First-principles data

Task: estimate the r2SCAN+D3(BJ) result for a sheet of NaAlP2Se6 (C2) (2 layers).
Answer: cleaving energy 0.28 J/m²

Task: estimate the HSE06 result for Mo3Rh (Fm-3m).
Answer: lowest optical phonon frequency at Γ (imaginary shown as negative) -199.0 cm^-1

Q: What does HSE06 + spin-orbit coupling give for Ag2BaGeSeS3 (#1)?
A: The σ/τ (undoped, 900 K) is 0.00043 ×10¹⁸ per Ω m s.

Q: What does r2SCAN+rVV10 give for MgBa2Li2Cs2F10 (#139)?
A: The net spin moment is 0.00 μB/atom.

Task: estimate the HSE06 result for Br on O's site in amorphous Si4O5N2 (mean over sites) (remark: this method missed its lab check in oxides; a learned potential made the glass; HSE06 spreads holes too much in silica; only 3 of 6 sites gave a value).
Answer: E_t − E_V, vertical transition 0 → +1 0.75 eV, energy separation from the vertical 0 → +1 level up to the conduction band edge 4.82 eV, E_t − E_V, vertical transition 0 → -1 4.79 eV and energy separation from the vertical 0 → -1 level up to the conduction band edge 0.78 eV

Task: estimate the r2SCAN + spin-orbit coupling result for MnSO4F (#2).
Answer: magneto-crystalline anisotropy energy density K_MCA 0.40 MJ/m³, MAE 0.21 meV per magnetic atom, anisotropy field 1.8 T, magnetic hardness parameter 1.30, BH_max limit 59 kJ/m³ and spin magnetisation 0.54 T

Task: estimate the LDA+SOC result for AuCs2Br (#166).
Answer: calculated minimum direct energy gap 2.877 eV

In experiments on unstrained Li2GeO3 (Cmc21), the optical gap is 6.0 eV.
Task: estimate the DSH result for Li2GeO3 (#36) (lattice fixed to that of Li2SiO3).
Answer: calculated energy gap 7.86 eV

Q: What does r2SCAN give for GaRh2B2 (#139)?
A: The formation energy is -0.37 eV atom⁻¹.

Task: estimate the r2SCAN+rVV10 with HSE06 band edges result for Pnma Ca3AsN(100) on Pm-3m TlCl(110).
Answer: VBO (film relative to the substrate) 2.54 eV and CBO (film relative to the substrate) 1.90 eV

Q: What does r2SCAN+rVV10 with HSE06 band edges give for cubic ScPt3 (110)/tetragonal CuGaSe2 (110) (remark: this method failed a lab check: a barrier's change between two metals on one substrate)?
A: The Schottky barrier to the conduction band is 0.61 eV and the Schottky barrier to the valence band is 0.75 eV.

Task: estimate the r2SCAN result for K2Ga2O(BO3)2 (P321).
Answer: Raman shift Δν̃ of the most intense peak 476 cm^-1, percentage share of the strongest Raman line in the spectrum's area 34, Raman scattering efficiency of the most intense mode 41 ×10⁻⁹ per cm per sr, Raman efficiency (total) 120 ×10⁻⁹ per cm per sr and mean optical dielectric constant 2.53

Task: estimate the r2SCAN result for LaAg3P2S8 (C2/c).
Answer: specific heat capacity at constant volume c_V (T = 298 K) 0.395 kJ/(kg K)

Q: What does r2SCAN with HSE06 band edges give for Fe on Ti's site in Pb2ZrTiO6 (R3m) (remark: further charges may be stable)?
A: The E_ZPL (electron capture, initial charge +1) is 2.90 eV, the Franck–Condon relaxation energy on electron trapping by the +1 charge state is 1.01 eV, the mean phonon energy E_ph for capture of an electron by the +1 charge state is 73 meV, the peak emission energy E_em for electron capture at charge +1 (if radiative) is 1.89 eV and the emission FWHM at 300 K for electron capture in charge state +1 is 0.68 eV.

Q: What does HSE06 give for CrMn7O16 (#10)?
A: The max. abs. magnetic moment per Mn atom (within atomic spheres) is 2.70 μ_B and the max. abs. magnetic moment per Cr atom (within atomic spheres) is 1.77 μ_B.

Task: estimate the r2SCAN+rVV10 result for CrB-type YSi.
Answer: net transport spin polarization along the majority-spin direction 0.00 %, RMS Fermi velocity v_F,rms 5.12 10⁵ m/s, minimum plasma energy ħω_p over all directions 2.10 eV, resistivity–mean free path product 17.6 10⁻¹⁶ Ω m², minimum ρλ over the transport axes 8.1 10⁻¹⁶ Ω m² and resistivity × electron MFP, worst axis 57.1 10⁻¹⁶ Ω m²

Q: What does r2SCAN+rVV10 give for MoGa31Sn7Sb16Te8Se (Cm)?
A: The formation energy is -0.15 eV atom⁻¹.

Task: estimate the r2SCAN result for Ti3CN2 (#71).
Answer: net spin moment 0.00 μB/atom

Q: What does HSE06 give for Nb4Li2O11 (010) (#12) (top layer Nb4Li2O11, then Nb4Li2O11, from the bulk band edges)?
A: The surface ionization potential (IP) is 7.95 eV.

Q: What does r2SCAN give for CoFe5 (010) (#65) (top layer 2 Fe, then FeCo)?
A: The workfunction is 4.87 eV.

Q: What does LDA+U give for CrF5 (Pbcm)?
A: The maximum local spin moment is 1.033 μ_B.

Task: estimate the r2SCAN result for Sn4Pt4Ba3 (#71).
Answer: D(E_F) with spin-orbit interaction 0.52 per eV per atom

Task: estimate the HSE06 result for UCaLiF8 (110) (#82) (top layer F, then F and F, from the bulk band edges).
Answer: surface electron affinity χ 6.33 eV

Task: estimate the r2SCAN result for the gallium–lanthanum complex (GaZr–LaZr) in baddeleyite (ZrO2).
Answer: metastable double acceptor level (1-/2-) above E_v 0.84 eV